NdIrSi3 (I4mm) by r2SCAN with spin–orbit coupling (remark: The undoped crystal's own electrons and holes change the coefficient by 10 μV/K or more up to 10²¹ per cm³ at 300 K, up to 10²¹ at 600 K and up to 10²¹ at 900 K, and the second set's often at heavier doping and lower temperature too. Those values hang on the overlap, and on giving electrons and holes the same relaxation time. In the DFT code and without spin-orbit coupling, HSE06 gives these bands no gap) => intrinsic carrier concentration at 300 K 3.3e+21 cm⁻³, intrinsic carrier concentration at 600 K 3.3e+21 cm⁻³, intrinsic carrier concentration at 900 K 3.4e+21 cm⁻³
CaY2Ni4Al2 (C2/m) by r²SCAN => elastic constant C11 118 GPa, elastic constant C12 64.3 GPa, elastic constant C13 63.2 GPa, elastic constant C22 153 GPa, elastic constant C23 77.4 GPa, elastic constant C33 144 GPa
tetragonal Mo2B (211)/cubic GeTe (100) interface by r2SCAN+rVV10 (remark: this method failed a lab check: work of separation) => work of separation (WoS) 2.55 J/m2
RbUMoO6 (Imma) by r2SCAN+U => nearest-neighbour bond length d(Mo–O) 1.90 Å, nearest-neighbour bond length d(U–O) 2.06 Å, nearest-neighbour bond length d(Rb–O) 3.24 Å
avicennite (thallium sesquioxide) by HSE06 => lattice constant a 10.555 Å [experimental value: a = 10.543 Å (avicennite, diffraction)]
NaGdS2 (R-3m) by r²SCAN => modulus of rigidity 31.7 GPa, Young modulus 77.7 GPa, Poisson's ratio 0.23, crystallographic density Dx 4.38 g/cc, bulk modulus B 46.1 GPa, elastic anisotropy index Aᵁ 0.39
Cd4N2BrI (R-3m) by GGA-PBEsol => average volume per atom 19 Å3/atom
NiRhCuZn (F-43m) by r²SCAN => magnetic polarization J 0.15 T, spin polarisation at the Fermi level -65 %
Ag7Zr6F31 (R-3) by HSE06 => ε∞ 2.74, index of refraction (n) 1.66, birefringence δ 0.008, optical reflectivity at photon energies below Eg 0.061, clamped-ion polarisability 48.1 Å³ per formula unit
Mn3Sn (P6_3/mmc) by PBEsol+DMFT => maximum long-time d-shell magnetic moment in the paramagnetic phase 2.043 μ_B, largest instantaneous d-electron local moment 2.700 μ_B
Ni15Zn12Al2As2 (R-3m) by r²SCAN (remark: the magnetic order is undecided) => largest local moment 0.21 μ_B, magnetic polarization J 0.05 T, modulus of the electron spin polarization P(EF) 8 %
(110)-oriented ordered Hg0.25Cd0.75Te surface (P-43m), outermost layer HgCdTe2, subsurface Cd2Te2, from the bulk band edges by HSE06 => E_vac − E_CBM 4.5 eV
Rh3InGa2 (P4/mmm) by r²SCAN => imaginary part of the dielectric constant due to interband transitions at 0.5 eV 19, imaginary part of the dielectric constant due to interband transitions at 0.75 eV 22, imaginary part of the dielectric constant due to interband transitions at 1 eV 21, imaginary part of the dielectric constant due to interband transitions at 1.25 eV 20, imaginary part of the dielectric constant due to interband transitions at 1.5 eV 19, imaginary part of the dielectric constant due to interband transitions at 2 eV 15
cobalt(II) antimonate (CoSb2O6) (P4_2/mnm) by PBE+D3 (remark: D3 may have made this false) => average volume per atom 12 Å3/atom [experimental value: volume = 11.14 Å³/atom (diffraction)]
telluronevskite (Bi3TeSe2) by r2SCAN+rVV10 => N_6s(EF) of Bi in states/(eV·Bi atom) 0.004, N_6p(EF) of Bi in states/(eV·Bi atom) 0.066, N_5s(EF) of Te in states/(eV·Te atom) 0.011, N_5p(EF) of Te in states/(eV·Te atom) 0.015, N_4p(EF) of Se in states/(eV·Se atom) 0.008
Li2CaPaS4 (I-4m2) by r²SCAN => heat of formation -1.9 eV/atom
Cu2IrO5 (C2/c) by r²SCAN => F_vib(50 K) 66 meV atom⁻¹, F_vib(100 K) 64 meV atom⁻¹, F_vib(200 K) 56 meV atom⁻¹, F_vib(298 K) 40 meV atom⁻¹, F_vib(600 K) -45 meV atom⁻¹, F_vib(1000 K) -213 meV atom⁻¹
La3Co2(CN)2N (I4/mmm) by r²SCAN (remark: metallic, and in good metals electrons carry most of the heat) => B/G 1.97, longitudinal sound velocity 6.19 km/s, speed of sound (transverse waves) 3.40 km/s, average speed of sound 3.79 km/s, characteristic Debye temperature Θ 475 K, glass limit of κ_lat 1.3 W/mK
Y3IrO6 (R-3), conduction-band electrons by HSE06 with spin–orbit coupling (remark: The electrons are so heavy that they may hop rather than move in bands, which the calculation assumes) => peak thermoelectric power factor per relaxation time at 300 K 13 ×10¹⁰ W/(m K² s), peak thermoelectric power factor per relaxation time at 600 K 13 ×10¹⁰ W/(m K² s), peak thermoelectric power factor per relaxation time at 900 K 12 ×10¹⁰ W/(m K² s)
Zn4SnPbTe8 (Amm2) by r²SCAN => average volume per atom 33 Å3/atom
C9H14ClNO6 (C2/c) by r2SCAN+rVV10 => zz component of the N electric-field-gradient tensor in its principal axis system 2.48 ×10²¹ V/m², N-site field-gradient asymmetry parameter 0.36, abs(CQ) for N 1.23 MHz, highest N NQR frequency 1.03 MHz, zz component of the Cl electric-field-gradient tensor in its principal axis system -3.71 ×10²¹ V/m², Cl-site field-gradient asymmetry parameter 0.68
TaMoCN (P-3m1) by GGA-PBEsol => bulk elastic modulus 343 GPa
RbLiMoO4 (Cc) by HSE06 => computed VBM–CBM gap 6.2 eV
TiRuZn (I4mm) by r²SCAN => average volume per atom 14 Å3/atom